crystal; symmetry; system; measured; theory; result
BN; F-43m; +2% biaxial strain in the (110) plane; unstrained BN (cubic, F-43m): thermal conductivity 6 W/(cm K), or 600 W/(m K) (polycrystal); DFT (PBEsol); "lowest optical phonon at the zone centre (negative if imaginary) 971.0 cm⁻¹; mean lattice thermal conductivity at 300 K 696.4 W/(m K); mean lattice thermal conductivity at 300 K with a single isotope of each element 1476 W/(m K)"
zincblende BeS; -; under uniaxial strain of +1.5% in the [111] direction; -; DFT (PBEsol); lowest optical phonon at the zone centre (negative if imaginary) 561.1 cm⁻¹
anatase TiO2; I41/amd; at 4.5 GPa; -; Buckingham (force field); lowest optical phonon at the zone centre (negative if imaginary) 228.0 cm⁻¹
W₂TaCN₂; P6̄m2; -; -; DFT (PBEsol); "lowest optical phonon at the zone centre (negative if imaginary) 123.1 cm⁻¹; resistivity from phonons at 300 K (in the basal plane) 15.96 μΩ cm; resistivity from phonons at 300 K (along c) 14.20 μΩ cm; electron-phonon coupling constant λ 0.370; electrons' mean free path at 300 K 8.582 nm"
Mg₂Si; Fm3̄m; -; -; DFT (PBE); lowest optical phonon at the zone centre (negative if imaginary) 255.1 cm⁻¹
GaAl₂ScN₄; R3̄m; -; -; PET-OMAD-S+D3(BJ) (machine-learned potential); lowest optical phonon at the zone centre (negative if imaginary) 136.1 cm⁻¹
WVHfC₂; R3m; -; -; DFT (PBEsol); "lowest optical phonon at the zone centre (negative if imaginary) 102.7 cm⁻¹; resistivity from phonons at 300 K (in the basal plane) 20.50 μΩ cm; resistivity from phonons at 300 K (along c) 19.73 μΩ cm; electron-phonon coupling constant λ 0.340; electrons' mean free path at 300 K 8.139 nm"
ZrAlC₂; R3̄m; -; -; DFT (PBEsol); "lowest optical phonon at the zone centre (negative if imaginary) 191.3 cm⁻¹; resistivity from phonons at 300 K (in the basal plane) 18.15 μΩ cm; resistivity from phonons at 300 K (along c) 22.40 μΩ cm; electron-phonon coupling constant λ 0.628; electrons' mean free path at 300 K 4.614 nm"
cuprite (Cu₂O); -; -; -; PET-OMat-S (machine-learned potential); lowest optical phonon at the zone centre (negative if imaginary) 43.53 cm⁻¹
Cu₂NbTi; Pmmm; -; -; r2SCAN meta-GGA; lowest optical phonon at the zone centre (negative if imaginary) 128.1 cm⁻¹
SnTiCa₂O₆; I4/m; -; -; rigid-ion Morse (force field); lowest optical phonon at the zone centre (negative if imaginary) -124.4 cm⁻¹
AlB₂N₂P; I4̄m2; -; -; DFT (PBEsol); lowest optical phonon at the zone centre (negative if imaginary) 276.9 cm⁻¹
CuO; P4₂/mmc; -; -; PET-MAD-S 1.6 (machine-learned potential); lowest optical phonon at the zone centre (negative if imaginary) 170.8 cm⁻¹
ordered Sn₀.₂Ge₀.₁Si₀.₇; R3m; -; -; GFN1-xTB (tight binding); lowest optical phonon at the zone centre (negative if imaginary) 32.53 cm⁻¹
α-InCuSe₂; -; (001)-plane biaxial strain: +0.75%; -; DFT (PBEsol); lowest optical phonon at the zone centre (negative if imaginary) 56.51 cm⁻¹
fluorite CdF₂; Fm3̄m; (001)-plane biaxial strain: +0.8%; unstrained CdF2 (Fm-3m): thermal conductivity 4.4 W/(m K) (300 K, steady-state longitudinal heat flow), thermal conductivity 4.3 W/(m K) (300 K); DFT (PBEsol); "lowest optical phonon at the zone centre (negative if imaginary) 210.0 cm⁻¹; mean lattice thermal conductivity at 300 K 3.426 W/(m K); lattice thermal conductivity across the c axis at 300 K 3.411 W/(m K); mean lattice thermal conductivity at 300 K with a single isotope of each element 3.433 W/(m K)"
ordered AlP₀.₂₅As₀.₇₅; R3m; -; -; PET-OMat-S (machine-learned potential); lowest optical phonon at the zone centre (negative if imaginary) 59.82 cm⁻¹
L12 Zn₃Ti; Pm3̄m; -; -; PET-OMat-S (machine-learned potential); lowest optical phonon at the zone centre (negative if imaginary) 141.1 cm⁻¹
α-Sn; Fd-3m; +3% biaxial strain in the (001) plane, other dimensions held; -; MACE-MPA-0 (machine-learned potential); lowest optical phonon at the zone centre (negative if imaginary) 153.1 cm⁻¹
carobbiite (KF); -; (001)-plane biaxial strain: +3%; -; DFT (PBEsol); lowest optical phonon at the zone centre (negative if imaginary) 138.0 cm⁻¹
Al₂GaSb₃; P3m1; -; -; DFT (PBEsol); "lowest optical phonon at the zone centre (negative if imaginary) 42.54 cm⁻¹; mean lattice thermal conductivity at 300 K 31.78 W/(m K); lattice thermal conductivity across the c axis at 300 K 33.75 W/(m K); lattice thermal conductivity along the c axis at 300 K 27.84 W/(m K); mean lattice thermal conductivity at 300 K with a single isotope of each element 32.36 W/(m K)"
InCuAu; F4̄3m; -; -; DFT (PBEsol); lowest optical phonon at the zone centre (negative if imaginary) 115.0 cm⁻¹
Rh3Ag; P4/mmm; -; -; MACE-MPA-0 (machine-learned potential); lowest optical phonon at the zone centre (negative if imaginary) 84.15 cm⁻¹
BiMgHg; P4/nmm; -; -; SevenNet-0 (machine-learned potential); lowest optical phonon at the zone centre (negative if imaginary) 26.85 cm⁻¹